DFT-PBEsol predicts that rock-salt strontium sulphide has a volume per atom of 26.6 Å^3/atom. As measured, it has a volume of 27.27 Å³/atom (diffraction).

DFT-r2SCAN predicts that La4IrPt3 (space group Pmm2) has a ρ_calc of 11.10 g/cm³, a formation energy ΔE_cp relative to the most competing phases of 7 meV per atom, a cohesive energy of 6.14 eV/atom and a total density of states (TDOS) at E_F of 0.66 per eV per atom.

DFT-r2SCAN gives MnCo2Zn2 (space group P41212) a maximum local moment m_max of 3.69 μB, a J_s of 1.30 T, a magnitude of the spin polarization at the Fermi level of 1 % and a ferromagnetic stabilization energy relative to the lowest competing magnetic order of 87 meV per magnetic atom.

DFT-r2SCAN gives La2O2BrCl (space group P4mm) a ρ_calc of 5.67 g/cm³, a formation energy ΔE_cp relative to the most competing phases of 5 meV per atom and a cohesive energy of 6.09 eV/atom.

DFT-PBEsol predicts that SrMg2Sb2 (space group C2/m) has a volume per atom of 29.7 Å^3/atom. As measured, SrMg2Sb2 (P-3m1) has a volume of 29.96 Å³/atom (diffraction).

a calculation of effective masses (r2SCAN on HSE06's structure, without spin-orbit coupling) gives CuHgAlS3 (space group Pmm2) a hole effective mass in the lightest direction of 0.23 mₑ, a vertical energy spacing from the valence band edge to the next band below of 0.63 eV, a smallest vertical gap to the next band up among states near the conduction band edge of 1.38 eV, a minimum VB1–VB2 splitting over states near the VBM of 0.52 eV and a larger of mean m_e* and mean m_h* at the r²SCAN level of 0.61 mₑ.

DFT-r2SCAN predicts that BeInAlTe4 (space group I-4) has a calculated E_g^dir of 1.54 eV.

PET-MAD-S 1.6 (machine-learned potential) predicts that TiWGe2 (space group P4mm) has a wavenumber of the lowest-lying optical phonon at the Brillouin zone centre (negative if imaginary) of 124.3 cm-1.

DFT (LDA) predicts that a neutral missing S atom (next to 3 V) in CrVS4 (space group P-6m2) (24-atom cell) (remark: doubtful) has a total spin moment per cell of 0.001 μB.

DFT-r2SCAN gives KCoO2 (space group I-42d) a ρ_calc of 3.70 g/cm³, a formation energy ΔE_cp relative to the most competing phases of 22 meV per atom and a cohesive energy of 4.27 eV/atom. In experiments on KCoO2 (tetragonal, P4/nmm), the density is 3.65 g/cm³ (powder, directly measured, not X-ray density).

EAM (force field) gives CsCl-type cobalt aluminide (remark: without LO-TO splitting) a top zone-centre optical mode of 293 cm-1.

DFT-PBEsol gives CaZn2P2 (space group P-3m1) (at 20 GPa) a volume per atom of 15.4 Å^3/atom. Measurements on CaZn2P2 (P-3m1) at ambient pressure find a volume of 19.31 Å³/atom (diffraction).